DFT results

Task: estimate the DFT-PBEsol result for rock-salt LiCl in Fm-3m (at 2.5 GPa).
Answer: cell volume per atom 15 Å3/atom
When LiCl (Fm-3m) at ambient pressure is measured, the volume is 17.00 Å³/atom (diffraction).

Task: estimate the DFT-PBE result for NiRhF6 in R-3.
Answer: D_calc 4.56 g cm⁻³, decomposition energy ΔE_d (compound minus competing phases) -46 meV atom⁻¹, atomisation energy per atom 3.78 eV atom⁻¹ and density of states at the Fermi energy 0.60 per eV per atom

Task: estimate the GLLB-SC result for antifluorite sodium telluride (under an applied pressure of 3 GPa).
Answer: calculated smallest direct gap 4.865 eV

Q: What does r2SCAN+rVV10 give for CdInAlTe4 in I-4?
A: The cell volume per atom is 34 Å3/atom.

Task: estimate the DFT-r2SCAN result for ordered Hg0.5Cd1.5PI in P2_1.
Answer: net magnetization 0.0 μ_B/atom

Task: estimate the r2SCAN+D4 result for S4O5F8 in P1.
Answer: D_calc 2.35 g cm⁻³

Q: What does DFT-PBEsol give for K4BeP2 in R-3m (remark: without LO-TO splitting)?
A: The highest Γ-point phonon frequency is 859 cm⁻¹.

Q: What does DFT-r2SCAN give for KThPt2 in Pmmn?
A: The E_f is -0.8 eV atom⁻¹.

Q: What does DFT-PBE give for ScInSn in I41/amd?
A: The cell volume per atom is 23 Å3/atom.

Q: What does vdW-DF-cx give for Sm(OH)2F in Pm (remark: 4f moments left out)?
A: The net magnetization is 0.0 μ_B/atom.

Q: What does DFT-r2SCAN give for NaMnSeS in Pmmn?
A: The net magnetization is 0.0 μ_B/atom.

Q: What does DFT (LDA) give for Al2NP in P3m1?
A: The lowest Γ-point phonon frequency excluding acoustic modes (imaginary reported as negative) is 147.2 cm⁻¹.

Q: What does SevenNet-0 (machine-learned potential) give for CaZn2O3 in I4/mmm?
A: The lowest Γ-point phonon frequency excluding acoustic modes (imaginary reported as negative) is -103.1 cm⁻¹.

Q: What does DFT-PBEsol give for ordered CdS0.75Se0.25 in P-43m?
A: The cell volume per atom is 26 Å3/atom.

Task: estimate the DFT-PBEsol result for NiCuAl2 in R3m (remark: doubtful).
Answer: mean Fermi speed 5.006 10⁵ m/s

Q: What does DFT-PBE give for CsIn3Te5 in Cm?
A: The net magnetization is 0.0 μ_B/atom.

Task: estimate the DFT-r2SCAN result for KZn(BH4)3 in R3.
Answer: cell volume per atom 11 Å3/atom
Measurements on KZn(BH4)3 (R3) find a volume of 10.85 Å³/atom (100 K, diffraction).

Task: estimate the r2SCAN+rVV10 result for CsSb2I5Cl2 in Fmm2 (remark: or more).
Answer: maximum directional electron effective mass 50 mₑ and hole effective mass in the heaviest direction 50 mₑ

Task: estimate the PBE+D3(BJ) result for a freestanding sheet of rhombohedral tungsten disulfide (3 ML).
Answer: energy of cleavage 0.6 J/m²

Task: estimate the DFT (LDA) result for B2 TaMo (same cell size and shape as WMo).
Answer: elastic tensor component C44 95.91 GPa, Poisson's ratio (Voigt–Reuss–Hill average) 0.336, aggregate compressional wave velocity V_P 5.541 km s⁻¹, S-wave velocity of the polycrystalline material 2.751 km s⁻¹ and Debye temperature Θ_D from the average sound velocity 371.4 K

Q: What does DFT-r2SCAN give for CaO2 in Cmce (no spin)?
A: The D_calc is 3.18 g cm⁻³ and the atomisation energy per atom is 4.72 eV atom⁻¹.
Experimentally, CaO2 (I4/mmm) has a density of 3.23 g/cm³.

Task: estimate the DFT-HSE06 result for Na2PtH4 in I4/mmm.
Answer: calculated smallest direct gap 3.25 eV, D_calc 4.42 g cm⁻³ and decomposition energy ΔE_d (compound minus competing phases) -41 meV atom⁻¹

Task: estimate the DFT-r2SCAN result for Sr2CoSeO6 in Fm-3m.
Answer: net magnetization 0.0 μ_B/atom

Task: estimate the r2SCAN+rVV10 result for Li3FeSe2I2 in P-4m2.
Answer: E_f -1.0 eV atom⁻¹